DFT results

Sc on Cu's site in Cu2ScGaO4 (space group P-3m1) was studied in HSE06 (remark: further charges may be stable), where its (+1/+2) level relative to the valence band maximum equals 1.81 eV and its (+1/+2) level's depth below the conduction band minimum equals 0.71 eV.
PaZrI6 (space group P-31m) was studied in r²SCAN+rVV10 shifted to the HSE06 gap, where its calculated absorption onset energy minus bandgap equals 0.38 eV, its direct absorption edge (α = 10 μm⁻¹) equals 2.13 eV and its η_max of an ideal 0.5 μm thick solar cell (direct transitions only) equals 22.1 %.
Ba4AgBi8 (space group Pmm2, no. 25) was studied in r²SCAN+rVV10, where its N_5d(EF) of Ba in states/(eV·Ba atom) equals 0.16, its N_4d(EF) of Ag in states/(eV·Ag atom) equals 0.057, its N_6s(EF) of Bi in states/(eV·Bi atom) equals 0.022 and its N_6p(EF) of Bi in states/(eV·Bi atom) equals 0.36.
Zr4Pd7Ga6 (space group Im-3m, no. 229) was studied in r²SCAN, where its L* value equals 74, its a* (CIELAB colour) equals -1, its CIE b* equals 0.00 and its C* equals 1.
PaCo2Ir (space group P4/mmm, no. 123) was studied in r²SCAN, where its EFG Vzz (Co) equals -2.66 ×10²¹ V/m², its EFG asymmetry parameter η at the Co site equals 0.95, its Co quadrupolar coupling constant CQ (absolute value) equals 27.0 MHz and its highest zero-field quadrupole resonance frequency of the Co nuclei equals 5.23 MHz.
Within r²SCAN, SrAg2GeS4 (space group I222, no. 23) is found to have a high-frequency dielectric constant of 6.08, a lattice contribution to the static dielectric constant of 6.88, an optical refractive index of 2.47, a refractive index anisotropy (Δn) of 0.246, a reflectivity below the band gap of 0.179 and an optical polarizability of 27.2 Å³ per formula unit.
AuAlS2 (space group C2/c, no. 15) was studied in r²SCAN+rVV10, where its shortest Al–S bond length equals 2.25 angstrom and its shortest Au–S bond length equals 2.31 angstrom.
CrPd8Pt2 (space group C2/m, no. 12) was studied in r²SCAN, where its mean Bader charge on chromium atoms equals 1.07 e, its mean Bader charge on palladium atoms equals -0.09 e and its mean Bader charge on platinum atoms equals -0.18 e.
C3H9ClSi (space group P21/m) was studied in r²SCAN+D3(BJ), where its V/N equals 10.8 Å^3/atom. As measured, it has a volume of 11.72 Å³/atom (157 K, diffraction).
Y16ZnSi11 (space group P-4, no. 81) was studied in r²SCAN, where its maximum local moment m_max equals 0.19 μ_B, its magnetic polarization J equals 0.00 T, its absolute value of the spin polarization at EF equals 0.00 % and its energy of the lowest non-ferromagnetic order relative to the ferromagnetic state equals -12 meV per magnetic atom.
Ag8SiS6 (space group Pmn21) was studied in r²SCAN, where its hole effective mass along [010] equals 1.2 m₀, its mh* along c equals 1.6 m₀ and its mh* along a equals 3.4 m₀.
CrPTe3 (space group C2/m) (+2% biaxial strain in the (001) plane, other dimensions held) was studied in LDA, where its calculated bandgap equals 0.00 eV.
La8AuZn2 (space group C2/m, no. 12) was studied in r²SCAN, where its N_5d(EF) of La in states/(eV·La atom) equals 0.89, its N_4f(EF) of La in states/(eV·La atom) equals 0.098, its N_5d(EF) of Au in states/(eV·Au atom) equals 0.090 and its N_3d(EF) of Zn in states/(eV·Zn atom) equals 0.016.
Within r²SCAN, LaCu2Al (space group P63/mmc, no. 194) is found to have an average Bader volume of La of 24.6 Å³, an average Bader volume of Cu of 20.5 Å³ and an average Bader volume of Al of 13.8 Å³.
Ca2Ga2Se2S3 (space group P-3m1, no. 164) was studied in HSE06+D3, where its calculated bandgap equals 1.98 eV.
Within r²SCAN, Pd2Al5 (space group C2/c, no. 15) is found to have a C11 of 205 GPa, a C12 of 67.7 GPa, a C13 of 98.7 GPa, a C22 of 215 GPa, a C23 of 79.5 GPa and a C33 of 206 GPa.